When TlPaS₃ (R3̄) is calculated with r²SCAN+rVV10 shifted to the HSE06 gap, the calculated onset above band gap is 0.28 eV, the onset of direct absorption at 10 per μm is 2.70 eV, the direct absorption at 589 nm is 0.15 per μm and the efficiency of an ideal solar cell 0.5 μm thick by direct absorption is 16.6 %.

We ran DFT-LDA on perovskite SmScO$_3$ (remark: of the electrons alone, at long wavelengths) and found that its refractive index is 2.21 and its birefringence is 0.0631. As measured, SmScO3 (Pnma) has a refractive index of 2.07 (film, ellipsometry at 400 nm).

When the 4H-SiC/a-Hf$_{0.6}$Nb$_{0.4}$O$_{2.2}$ interface is calculated with r²SCAN with hybrid band edges (remark: a learned potential made the glass), the hole barrier is 2.225 eV.

When FrRbAg2Te2 (P-3m1) is calculated with HISS, the elastic constant C13 is 9.91 GPa, the elastic constant C33 is 29.46 GPa, the elastic constant C44 is 11.06 GPa, the Poisson's ratio (Hill average) is 0.253, the longitudinal speed of sound in a polycrystal is 2.743 km/s and the transverse speed of sound in a polycrystal is 1.577 km/s.

We ran r²SCAN+U on the sodium nickel neptunium oxide Na$_2$NiNpO$_6$ (I4/mmm) and found that its site moments (Ni) is 1.01 μB and its site moments (Np) is 0.13 μB.

When CdTiO3 (Pna21) (temperature: 300) is calculated with Boltzmann equation in the hybrid HSE06, the mean lattice thermal conductivity at 300 K by the Boltzmann equation in HSE06 is 3.17 W/(m K), the lattice thermal conductivity in its worst direction at 300 K by the Boltzmann equation in HSE06 is 2.68 W/(m K), the ratio of the best direction's lattice thermal conductivity to the worst's at 300 K by the Boltzmann equation in HSE06 is 1.30, the mean width of the phonons, as a share of their frequency, at 300 K by the Boltzmann equation in HSE06 is 5.03 % and the share of the lattice thermal conductivity that is tunnelling between modes at 300 K by the Boltzmann equation in HSE06 is 32.18 %.

We ran r²SCAN+rVV10 on I-42d CuAlSe2(110) on P-4m2 AlInP2(100) [zincblende (110)] and found that its work of separation is 1.65 J/m², its shortest distance across is 2.23 Å and its interface dipole is 0.01 eV.

When LiAlGeTe$_4$ (I-4) is calculated with r²SCAN+rVV10, the bulk modulus is 26 GPa.

When $\mathrm{Fe_{Sc}}$ in rubidium terbium scandium telluride Rb$_2$TbScTe$_4$ (P2/m) is calculated with DD-RSH-CAM (remark: 4f levels left out), the transition level above valence band (0/-1) is 0.35 eV and the transition level below conduction band (0/-1) is 1.76 eV.

We ran r2SCAN meta-GGA on In3GeO6 (Cmc21) and found that its volume is 12.9 Å³/atom.

When Ga4SnSb2Te (I-42m) is calculated with r²SCAN+rVV10 and r²SCAN (remark: signs depend on the cell's orientation), the piezoelectric strain coefficient (d14) is 7.7 pC/N and the piezoelectric strain coefficient (d36) is 7.3 pC/N.

When C16H14N2O10 (P-1) is calculated with r²SCAN+rVV10, the hole mass (at 3° from a) is 18 m_e.